Formula & Space group & Case & Theory & Remark & Result & lab value \\
\hline
ordered Mg$_{0.25}$Cd$_{0.25}$Zn$_{0.5}$Te & No. 160 & neutral magnesium vacancy, 32-atom cell & r2SCAN+D3(BJ) & doubtful: the moment doesn't fit the electron count, so bands are partly filled on this k-mesh & computed largest gap near E$_F$ 1.323 eV; computed electronic gap between occupied and empty levels 0.000 eV & - \\
strontium tin oxide (SrSnO$_3$) & No. 74 & germanium atom occupying a tin lattice site, 1 in 6 & AM05 & - & computed largest gap near E$_F$ 1.721 eV; computed electronic gap between occupied and empty levels 1.721 eV & undoped SrSnO3 (Pnma): band gap = 3.93 eV \\
pyrite-type GeN$_2$ & - & ruthenium atom occupying a germanium lattice site, 1 in 16 & HSE06 & - & computed largest gap near E$_F$ 2.615 eV; computed electronic gap between occupied and empty levels 0.793 eV & - \\
LaYTl$_2$S$_4$ & No. 10 & neutral thallium-on-lanthanum antisite defect, 32-atom cell & DD-r2SCANH & - & computed largest gap near E$_F$ 1.093 eV; computed electronic gap between occupied and empty levels 1.043 eV & - \\
Lu$_3$Au$_3$Sb$_4$ & No. 220 & phosphorus atom occupying an antimony lattice site, 1 in 16 & RS-DDH & - & computed largest gap near E$_F$ 0.844 eV; computed electronic gap between occupied and empty levels 0.844 eV & - \\
ordered CdSe$_{0.8}$Te$_{0.2}$ & No. 82 & neutral cadmium vacancy (next to 4 Se), 30-atom cell & LDA & - & computed largest gap near E$_F$ 0.542 eV; computed electronic gap between occupied and empty levels 0.000 eV & CdSe0.8Te0.2 (alloy, P63mc): band gap = 1.56 eV (film, optical absorption) \\
wurtzite beryllia & No. 186 & germanium atom occupying an oxygen lattice site, 1 in 24 & HSE06 & - & computed largest gap near E$_F$ 3.805 eV; computed electronic gap between occupied and empty levels 1.893 eV; total spin moment m$_s$ of the cell 2 Bohr magnetons & undoped BeO (wurtzite, P63mc): band gap = 10.6 eV \\
Tl2SeBr6 & I4/m & neutral Se-on-Br antisite (site 1 of 2), 36-atom cell & r2SCAN+rVV10 & - & computed largest gap near E$_F$ 1.464 eV; computed electronic gap between occupied and empty levels 0.000 eV & - \\
ordered Ga$_{0.8}$Al$_{0.2}$As$_{0.2}$Sb$_{0.8}$ & No. 8 & - & HSE12s & - & computed largest gap near E$_F$ 0.949 eV; computed electronic gap between occupied and empty levels 0.949 eV & - \\
orthorhombic silicon(IV) selenide & - & bismuth atom occupying a silicon lattice site, 1 in 16 & HSE06+D3(BJ) & - & computed largest gap near E$_F$ 2.222 eV; computed electronic gap between occupied and empty levels 0.000 eV & undoped SiSe2 (phase not stated): band gap = 2.4 eV \\
YWN3 & P21/m & - & WC & - & computed largest gap near E$_F$ 1.360 eV; computed electronic gap between occupied and empty levels 1.360 eV & - \\
Hg2Zn4S5Se & P3m1 & neutral Hg vacancy (site 2 of 2), 36-atom cell & HSE06 & doubtful: the moment doesn't fit the electron count, so bands are partly filled on this k-mesh & computed largest gap near E$_F$ 1.144 eV; computed electronic gap between occupied and empty levels 0.000 eV; total spin moment m$_s$ of the cell 0.500 Bohr magnetons; largest local magnetic moment (spin contribution) 0.087 Bohr magnetons & - \\
NbSe2IBr & P-1 & - & GW (G0W0@r2SCAN) & - & computed largest gap near E$_F$ 1.864 eV; computed electronic gap between occupied and empty levels 1.864 eV & - \\
perovskite strontium hafnium sulfide & - & lead atom occupying a strontium lattice site, 1 in 8 & HSE06 & - & computed largest gap near E$_F$ 2.273 eV; computed electronic gap between occupied and empty levels 2.273 eV & - \\
Mg$_3$Cd$_2$HgS$_6$ & No. 8 & neutral sulfur vacancy (site 3 of 6), 36-atom cell & HSE06 & - & computed largest gap near E$_F$ 2.308 eV; computed electronic gap between occupied and empty levels 2.308 eV & - \\
hexagonal gallium(II) telluride & No. 194 & - & HSE06+D3(BJ) & - & computed largest gap near E$_F$ 0.915 eV; computed electronic gap between occupied and empty levels 0.915 eV & GaTe (P63/mmc): smallest direct gap = 1.45 eV (film, optical transmission) \\
beta-gallium(II) selenide & - & cobalt atom occupying a selenium lattice site, 1 in 16 & DD-RSH-CAM & doubtful: the moment doesn't fit the electron count, so bands are partly filled on this k-mesh & computed largest gap near E$_F$ 0.469 eV; computed electronic gap between occupied and empty levels 0.000 eV; total spin moment m$_s$ of the cell 1.5 Bohr magnetons; largest local magnetic moment (spin contribution) 2.004 Bohr magnetons & undoped GaSe (P63/mmc): band gap = 2.0 eV \\
Ti$_6$O$_{11}$Cl & No. 8 & close pair & optPBE-vdW & - & computed largest gap near E$_F$ 1.374 eV; computed electronic gap between occupied and empty levels 0.000 eV & - \\
Ba3NiO4 & R-3c & Nb substituting for Ni, 1 in 4 & HSE06 & doubtful & computed largest gap near E$_F$ 0.949 eV & - \\
Ba$_2$AuInO$_4$ & No. 123 & neutral gold vacancy, 32-atom cell & vdW-DF-cx & doubtful: the moment doesn't fit the electron count, so bands are partly filled on this k-mesh & computed largest gap near E$_F$ 1.832 eV; computed electronic gap between occupied and empty levels 0.000 eV & - \\
MgMoF$_5$ & No. 15 & - & HSE06 & not the ground state & computed largest gap near E$_F$ 3.460 eV; computed electronic gap between occupied and empty levels 3.460 eV; largest local magnetic moment (spin contribution) 1.972 Bohr magnetons & - \\
Sc$_6$InN$_7$ & No. 139 & - & SCAN+rVV10 & - & computed largest gap near E$_F$ 0.473 eV; computed electronic gap between occupied and empty levels 0.473 eV & - \\
hexagonal cadmium(II) sulfide & - & - & HSE06 & - & computed largest gap near E$_F$ 2.182 eV; computed electronic gap between occupied and empty levels 2.182 eV & band gap = 2.5 eV (wurtzite, bulk) \\
KAgSe & No. 129 & gold atom occupying a silver lattice site, 1 in 8 & HSE06 & - & computed largest gap near E$_F$ 1.666 eV; computed electronic gap between occupied and empty levels 1.666 eV & - \\